First-principles data

Crystal, Symmetry, Case, Theory, Remark, Result, measured
tetragonal Ag1 Hg1 Li1 Si1 Te4, I-4, -, r²SCAN, -, theoretical minimum direct energy gap 0.767 eV, -
LaTaN2O, P21/m, "(010) surface, 7.8 Å film", r²SCAN, -, theoretical minimum direct energy gap 2.971 eV, "bulk LaTaN2O (alloy, Imma): band gap = 2.0 eV (optical measurement)"
tetragonal Mg1 Si1 Te4 Tl2, I-42m, -1.5% uniaxial strain along [100], GGA-PBEsol, -, theoretical minimum direct energy gap 0.405 eV, -
C4H4TlI3N2, P-1, -, GW (G0W0 from r2SCAN), -, theoretical minimum direct energy gap 4.006 eV, -
monoclinic Ag4 Cd2 O1 S1 Sn2 Te6, Cm, -, HSE06, -, theoretical minimum direct energy gap 0.228 eV, -
monoclinic sodium indium gallium iodide NaIn2GaI4, P2/m, -0.75% uniaxial strain along [001], HSE06, -, theoretical minimum direct energy gap 1.920 eV, -
rhombohedral C1 Ga1 O1 Y1, R-3m, on the lattice of YAlCO, GGA-PBEsol, -, theoretical minimum direct energy gap 1.680 eV, -
monoclinic lead antimonate, C2/m, -, HSE06, -, theoretical minimum direct energy gap 2.909 eV; harmonic average of the effective mass of holes over crystal directions 2.174 m_0, -
tetragonal Ba2 Br1 In1 O3, P4/nmm, -2% biaxial strain in the (001) plane, SOGGA11-X, -, theoretical minimum direct energy gap 5.944 eV, -
half-Heusler HfIrSb, -, -, HSE06, -, theoretical minimum direct energy gap 1.848 eV; harmonic average of the effective mass of holes over crystal directions 0.296 m_0; GH 85.03 GPa; polycrystalline Young's modulus (Hill) 219.8 GPa; c11 280.3 GPa; c12 124.4 GPa, -
rhombohedral ordered ZnSe0.8Te0.2, R3m, -, GGA-PBEsol, -, theoretical minimum direct energy gap 0.428 eV, -
hexagonal strontium lithium antimonide SrLiSb, P-6m2, -, GGA-PBEsol, -, theoretical minimum direct energy gap 0.913 eV, -
rhombohedral Al1 C1 O1 Y1, R-3m, "-2.4% uniaxial strain along [11-20], other dimensions held", HSE06, -, theoretical minimum direct energy gap 1.880 eV, -
rhombohedral Cd5 S1 Se3 Te1, R3m, -, HSE06, -, theoretical minimum direct energy gap 0.799 eV, -
monoclinic C3H6N2S, P21/c, at 2 GPa, HISS, -, theoretical minimum direct energy gap 5.340 eV, -
trigonal bismuth sulfoiodide, P3m1, -, HSE06+D3, -, theoretical minimum direct energy gap 2.710 eV, BiSI (Pnma): smallest direct gap = 1.63 eV (room-temperature photoluminescence peak)
monoclinic O6 Si2 Zr1, Cm, on the lattice of ZrTi2O6, r2SCANh, -, theoretical minimum direct energy gap 4.545 eV, -
monoclinic Ca3 I2 Mg1 P1 Sb1, Pm, on the lattice of Ca3MgPAsI2, DSH, -, theoretical minimum direct energy gap 1.702 eV, -
trigonal arsenic trioxide, P31c, at 10 GPa, HSE06, -, theoretical minimum direct energy gap 3.452 eV, "As2O3 (monoclinic, P21/c) at ambient pressure: band gap = 4.0 eV"
cassiterite (tin dioxide), -, -, SCAN, -, theoretical minimum direct energy gap 1.683 eV, band gap = 3.5 eV (rutile)
monoclinic palladium aluminum fluoride PdAl2F8, C2/m, -, HSE12s, "doubtful: a missing or small moment may come from starting with too little spin, or none", theoretical minimum direct energy gap 3.018 eV, -
PbCdOCl2, P21/c, "(001) surface, 8.9 Å film", r²SCAN, -, theoretical minimum direct energy gap 2.732 eV, -
rhombohedral cadmium cyanamide, R-3m, "+1% biaxial strain in the (0001) plane, other dimensions held", HSE06, -, theoretical minimum direct energy gap 3.625 eV, -
wurtzite CdS, P63mc, -1% uniaxial strain along [0001], MGGAC, -, theoretical minimum direct energy gap 2.246 eV, unstrained CdS (P63mc): band gap = 2.42 eV
2H-WSe2, P63/mmc, "+4.5% biaxial strain in the (0001) plane, other dimensions held", evGW@r2SCAN, -, theoretical minimum direct energy gap 1.577 eV, "unstrained WSe2 (2H, P63/mmc): smallest direct gap = 1.78 eV (single crystal, 117 K, A exciton series limit, n = 2 to 5, thickness above 200 nm, exciton absorption series)"
trigonal lithium mercury bismuth fluoride LiHgBiF6, P3, -0.5% uniaxial strain along [0001], HSE06, -, theoretical minimum direct energy gap 5.494 eV, -
tetragonal Bi3 O2 S3, I4/mmm, +0.8% biaxial strain in the (001) plane, DSH, -, theoretical minimum direct energy gap 0.800 eV, -
tetragonal indium aluminum nitride In2AlN3, I-4m2, +0.75% biaxial strain in the (001) plane, GW (G0W0 from r2SCAN), -, theoretical minimum direct energy gap 1.414 eV, -
Cd2SnO4, Pbam, -, LDA, -, theoretical minimum direct energy gap 0.423 eV, -
triclinic C4H10N4S2, P-1, at 4 GPa, HSE06+D3, -, theoretical minimum direct energy gap 4.578 eV, -
α-BaCu2Se2, -, "+3% biaxial strain in the (001) plane, other dimensions held", r²SCAN, -, theoretical minimum direct energy gap 0.870 eV, unstrained BaCu2Se2 (Pnma): band gap = 1.63 eV (diffuse reflectance)
monoclinic strontium yttrium telluride SrY2Te4, P2/m, -, r²SCAN, -, theoretical minimum direct energy gap 1.069 eV, -